Simulation summary

Y$_{5.333}$In$_{0.667}$WO$_{12}$ (R-3), random solid solution
functional: HSE06
bandgap calculated with spin–orbit coupling (SOC): 4.43 eV

LaB4 (P4/mbm)
functional: AM05
V/N: 11 Å^3/atom
measured: volume = 11.21 Å³/atom (diffraction)

LuZnAl (Imma)
functional: r2SCAN
ρ: 8.047 g/cm³
mean distance to the closest neighbouring atom: 2.834 Å
lattice parameter a: 5.335 Å
b lattice parameter: 5.445 Å
cell length c: 7.596 Å
average of the 16 shortest interatomic distances from the Lu site: 3.192 Å

NbTi$_3$Si$_2$ (Cmme)
functional: PET-OMat-S (machine-learned potential)
ΔH$_f$: -0.7 eV per atom

CuGa3P2Se2 (P-4m2), (114) surface, ending in CuGa3P2Se2 over CuGa3P2Se2, from the bulk band edges
functional: HSE06
surface ionisation energy: 5.4 eV

PtRuY$_2$ (P4/mmm)
functional: r2SCAN
450 nm reflectance: 44 %
550 nm reflectance: 45 %
633 nm reflectance: 47 %
650 nm reflectance: 48 %

Sc0.233Ti0.767N (Fm-3m), random alloy
functional: r2SCAN
mean Sc–N NN distance: 2.18 Å
mean Ti–N NN distance: 2.13 Å

ScSbSe3 (R3m)
functional: r2SCAN+rVV10
V/N: 26 Å^3/atom

(SiO$_2$)$_{0.6}$(ZnO)$_{0.4}$ glass
functional: r2SCAN+rVV10
remark: a learned potential made the glass; this method failed its lab check; its conductivities tend to be low
thermal conductivity (Allen-Feldman, 100 K): 0.387 W/(m·K)
thermal conductivity (Allen-Feldman, 150 K): 0.507 W/(m·K)
thermal conductivity (Allen-Feldman, 200 K): 0.589 W/(m·K)
thermal conductivity (Allen-Feldman, 250 K): 0.648 W/(m·K)
thermal conductivity (Allen-Feldman, 400 K): 0.753 W/(m·K)
thermal conductivity (Allen-Feldman, 500 K): 0.792 W/(m·K)

AuCrY$_2$C (P4/mmm)
functional: r2SCAN
450 nm reflectance: 44 %
550 nm reflectance: 41 %
633 nm reflectance: 47 %
650 nm reflectance: 47 %

Sn$_2$Rh$_8$Ti (Immm)
functional: r2SCAN
450 nm reflectance: 65 %
550 nm reflectance: 63 %
633 nm reflectance: 67 %
650 nm reflectance: 67 %

ordered Mg$_{0.5}$Zn$_{0.5}$Se (P3m1)
functional: r2SCAN and r2SCAN+rVV10
remark: signs depend on the cell's orientation
linear EO (Pockels) coefficient r$_{22}$: 1.51 pm/V
linear EO (Pockels) coefficient r$_{33}$: 0.75 pm/V
linear EO (Pockels) coefficient r$_{13}$: -0.67 pm/V
linear EO (Pockels) coefficient r$_{51}$: -0.49 pm/V

Ga$_3$Zn$_4$AuCa$_2$ (P-4m2)
functional: r2SCAN
ΔH$_f$: -0.4 eV per atom

InRb$_3$O$_3$ (P2$_1$/c)
functional: r2SCAN
modulus of rigidity (G): 12 GPa
Young's modulus E: 32 GPa

Rb2Mg3NbF12 (R-3m)
functional: r2SCAN
energy above the convex hull: 59 meV per atom
E$_{coh}$ per atom: 4.81 eV per atom
ρ: 3.36 g/cm³

MgIn$_2$B$_2$O$_6$ (P-1), at 600 K
functional: r2SCAN
phononic part of the thermal conductivity for heat flow along the crystallographic a axis: 3.0 W/(m·K)
b-axis lattice thermal conductivity: 1.9 W/(m·K)
κ$_{ph}$ ∥ c: 1.4 W/(m·K)

Ni$_5$Sr$_6$O$_{15}$ (R32)
functional: r2SCAN+U and HSE06
max. thickness-shear k²: 0.3 %
max. e31,f (clamped film): 0.24 C/m2
largest energy harvesting figure of merit e$_{31}$,f²/ε: 0.46 GPa

orthorhombic LaYO$_3$(100)/cubic Ca$_3$BiN(110) heterojunction
functional: r2SCAN+rVV10 with HSE06 band edges
valence band offset ΔE$_v$ (positive if lower in Ca$_3$BiN): -4.28 eV
conduction band offset ΔE$_c$ (positive if lower in Ca$_3$BiN): 1.37 eV

PtMnGe (P-6m2), point defect Ag$_\text{Pt}$, 1 in 12
functional: PBEsol
remark: doubtful
total spin moment per cell: 42.06 Bohr magnetons

Cr$_2$MnGeSe$_6$ (R3)
functional: r2SCAN shifted to the HSE06 gap
computed offset of the absorption onset above the band gap: 0.12 eV
energy at which direct absorption first reaches 10 per micrometre: 1.01 eV
coefficient of direct absorption for 589 nm light: 46 per μm
maximum theoretical PV efficiency for a 0.5-micrometer-thick absorber (direct absorption only): 25.2 %

CuNdOTe (P4/nmm), electrons in the conduction band
functional: HSE06
thermoelectric power (TEP) at 300 K with doping of 1e+18 per cubic centimetre: -611 μV/K
thermoelectric power (TEP) at 300 K with doping of 1e+19 per cubic centimetre: -413 μV/K
thermoelectric power (TEP) at 300 K with doping of 1e+20 per cubic centimetre: -225 μV/K
thermoelectric power (TEP) at 300 K with doping of 1e+21 per cubic centimetre: -75 μV/K

Sr3V2O8 (R-3m)
functional: r2SCAN+rVV10
bulk elastic modulus: 96 GPa

InAgP$_2$Se$_6$ (P-31c), point defect As$_\text{Se}$, in the growth that favours it most
functional: r2SCAN+rVV10 with HSE06 band edges
formation energy E$_f$ of the defect with charge +1 for a Fermi level at the top of the valence band: 1.04 eV
formation energy E$_f$ of the defect with charge 0 for a Fermi level at the top of the valence band: 0.91 eV
formation energy E$_f$ of the defect with charge -1 for a Fermi level at the top of the valence band: 1.78 eV
formation energy E$_f$ of the defect with charge -3 for a Fermi level at the top of the valence band: 5.66 eV

P41212 SiO2(101) on R-3 MgPdF6(0001)
functional: r2SCAN+rVV10 with HSE06 band edges
valence band offset ΔE$_v$ (positive if lower in MgPdF$_6$): 1.50 eV
conduction band offset ΔE$_c$ (positive if lower in MgPdF$_6$): 4.82 eV